Calculated properties

marcasite-type osmium diphosphide
functional: GGA-PBEsol
volume: 14.6 Å³/atom
measured: volume 14.64 Å³/atom (diffraction)

PbF2 (Pnma)
functional: r²SCAN
volume: 20.4 Å³/atom
measured: PbF2 (Fm-3m): volume 17.38 Å³/atom (diffraction)

Rb6Na2Sb2S9 (P-3m1)
functional: r²SCAN
volume: 39.1 Å³/atom

K2GeF6 (potassium hexafluorogermanate) (No. 164)
functional: r²SCAN
volume: 14.0 Å³/atom
measured: volume 14.13 Å³/atom (diffraction)